Simulation summary

compound  space group  case  theory  remark  result  measured
MgZrCo2  P4/mmm  -  r2SCAN  -  plasma frequency ωp 3.70 eV; RMS Fermi velocity 5.28 ×10⁵ m/s; ρλ 19.3 ×10⁻¹⁶ Ω m²; smallest principal plasma frequency 2.70 eV; plasma frequency along the direction where it is highest 4.11 eV; ρ0λ along the best axis 15.6 ×10⁻¹⁶ Ω m²  -
RbCr3O8  C2/m  -  r2SCAN+U  -  distance to the convex hull 0.0 meV per atom; density 3.28 g/cm3  -
Gd3BiO7  P-1  -  r2SCAN  -  number of electrons in occupied 5d states per Gd atom 1.1; centroid of the occupied Gd 5d PDOS (E_VBM = 0) -2.33 eV; number of electrons in occupied 4f states per Gd atom 7.1; centroid of the occupied Gd 4f PDOS (E_VBM = 0) -2.21 eV; number of electrons in occupied 6s states per Bi atom 1.0; centroid of the occupied Bi 6s PDOS (E_VBM = 0) -8.82 eV  -
InNbF6  Fm-3m  -  r2SCAN  -  average QTAIM charge of In 1.01 e; average QTAIM charge of Nb 3.17 e; average QTAIM charge of F -0.70 e  -
SrCuNb2O6F  I-4m2  -  HSE06+SOC  -  σaa/τ at zero doping and T = 900 K 0.014 ×10¹⁸ per Ω m s  -
C15 ZrCr2  Fd-3m  -  SevenNet-l3i5 (machine-learned potential)  -  V/N 15.2 Å³/atom  volume = 15.65 Å³/atom (diffraction)
mitscherlichite (K2CuCl4·2H2O)  -  -  r2SCAN  has imaginary modes  softest phonon mode frequency (negative if unstable) -52 1/cm; highest phonon frequency ω_max 3441 1/cm; highest zone-centre LO frequency 3441 1/cm  -
La2MoO6  I-42m  -  r2SCAN  signs depend on the cell's orientation  r41 (electronic contribution) 0.16 pm/V; r63 (electronic contribution) 0.16 pm/V  -
fergusonite praseodymium niobate  -  -  r2SCAN shifted to the HSE06 gap  4f levels left out  photon energy hν at the 1 per micron onset of direct absorption 5.41 eV; calculated absorption onset relative to the band gap 0.07 eV; photon energy hν at the 10 per micron onset of direct absorption 5.81 eV; α_dir(589 nm) 0.00 per μm; ideal solar cell efficiency η (thickness L = 0.5 μm, direct absorption) 0.0 %  -
CoSb3(PO4)6  P1  -  r2SCAN+U  -  principal component of the electric field gradient at the cobalt site 22.9 ×10²¹ V/m²; EFG asymmetry parameter η at the Co site 0.07; absolute value of eQV_zz/h at the cobalt nucleus 232 MHz; highest Co NQR frequency 49.8 MHz  -
RaPb2P2  R-3m  -  r2SCAN+rVV10 shifted to the HSE06 gap  -  calculated absorption onset relative to the band gap 0.50 eV; photon energy hν at the 10 per micron onset of direct absorption 1.62 eV; α_dir(589 nm) 17 per μm; ideal solar cell efficiency η (thickness L = 0.5 μm, direct absorption) 7.9 %  -
bilayer GeBi2Te4  -  -  r2SCAN+rVV10  -  kn 31.3 GPa/nm; shear-mode force constant per unit area 13.9 GPa/nm; van der Waals gap (nucleus to nucleus) 3.01 angstrom  -
Ni4TiGeO8  F-43m  at 300 K  r2SCAN+U  -  frequency ω at which the normalized cumulative κL of 100 nm grains reaches 50% 115 1/cm; frequency ω at which the normalized cumulative κL of 100 nm grains reaches 90% 236 1/cm  -
In5Al2P4As3  R3m  -  PBEsol  -  calculated Eg^dir 0.479 eV  -
cubic Mo3Si(110)/monoclinic Cu6Sn5(100) junction  -  -  r2SCAN+rVV10  -  work of separation per unit area 3.76 J m-2; shortest film–substrate distance 2.55 angstrom; interfacial contact potential -0.52 eV  -
In3Ga2P2Sb3  R3m  -  PBEsol  without LO-TO splitting  maximum zone-center phonon frequency (no LO-TO splitting) 311 1/cm  -
zinc-blende aluminum arsenide  F-43m  interstitial hydrogen atom next to tellurium substituting for arsenic (H_i–Te_As)  r2SCAN  Te_As–H_i(+2) is lower with its parts further apart  ε(2+/0) − Ev 0.19 eV  -
BiTiTeO6  P-31c  -  r2SCAN  -  shortest Ti–O distance 1.98 angstrom; shortest Te–O distance 2.02 angstrom; shortest Bi–O distance 2.39 angstrom  -
R-3c Al2O3(01-12) on I-42d CuGaSe2(101)  -  -  r2SCAN+rVV10  -  work of separation per unit area 0.445 J m-2; shortest film–substrate distance 1.92 angstrom; interfacial dipole shift -0.529 eV  -
tetragonal LaVO4  I41/amd  Cu substituting for V, 1 in 6  vdW-DF-C09  -  net spin magnetization integrated over the cell 0.001 μ_B; maximum local spin moment 0.000 μ_B  -
SrYAu2Ga4  Amm2  -  r2SCAN  -  C11 133 GPa; C12 68.8 GPa; C13 34.0 GPa; C22 150 GPa; C23 48.0 GPa; C33 162 GPa  -
tetragonal Mg2NF(001)/cubic ZnSe2(100) junction  -  -  r2SCAN+rVV10  -  work of separation per unit area 0.512 J m-2; shortest film–substrate distance 2.03 angstrom; interfacial dipole shift -1.28 eV  -
Ag6ZnF8  R-3  -  r2SCAN shifted to the HSE06 gap  -  RI (long-wavelength limit) 1.85; ε∞ 3.41; index of refraction n for 589 nm light 1.91; Δn (long-wavelength limit) 0.051; refractive-index anisotropy at 589 nm 0.062; photon energy hν at the 1 per micron onset of direct absorption 2.61 eV  -
Ag2InGaSe2Te2  C2  -  HSE06  -  lowest q = 0 optical phonon frequency ν_opt (minus sign if imaginary) 27.35 1/cm  -
InAlSb2  P-4m2  interstitial Sb, in the growth that favours it most  r2SCAN+rVV10 with HSE06 band edges  further charges may be stable  ΔHf (EF = E_VBM + Eg/2) 2.91 eV  -
Mg2HgO3  R-3m  -  LDA  -  V/N 11.6 Å³/atom  -
SrAsH  P21/m  under biaxial strain of +1.6% in the (010) plane  PET-OMAD-S (machine-learned potential)  -  V/N 21.8 Å³/atom  -
tetragonal CdGeAs2(110) covered by tetragonal InGaAs2(112) [zincblende (110)], fit 3  -  -  r2SCAN+rVV10 with dielectric-dependent hybrid r2SCAN band edges  not checked against measurements  valence band offset (InGaAs2 relative to CdGeAs2) 0.04 eV; conduction band offset (InGaAs2 relative to CdGeAs2) 0.17 eV  -
chalcopyrite AgFeSe2  -  -  r2SCANh  -  calculated lowest direct bandgap 1.70 eV  -
Zn2Hg4Se5Te  P3m1  +3% biaxial strain in the (10-10) plane, other dimensions held  r2SCAN+SOC  -  energy relative to the unstrained structure 17.51 meV per atom; average in-plane stress (tensile positive) 3.128 GPa  -
Hf6RhAs2  P-62m  -  r2SCAN  -  principal component of the electric field gradient at the rhodium site 19.1 ×10²¹ V/m²; EFG asymmetry parameter η at the Rh site 0.00; principal component of the electric field gradient at the arsenic site -2.77 ×10²¹ V/m²; EFG asymmetry parameter η at the As site 0.00; absolute value of eQV_zz/h at the arsenic nucleus 20.9 MHz; highest As NQR frequency 10.4 MHz  -
yttrium disulfide  P21/c  -  r2SCAN  -  bulk modulus divided by modulus of rigidity 1.78; P-wave velocity VP 5.95 km s⁻¹; transverse sound velocity 3.37 km s⁻¹; Debye sound velocity vD 3.75 km s⁻¹; Debye temperature (ΘD) 410 K; amorphous limit of the lattice thermal conductivity 0.95 W m-1 K-1  -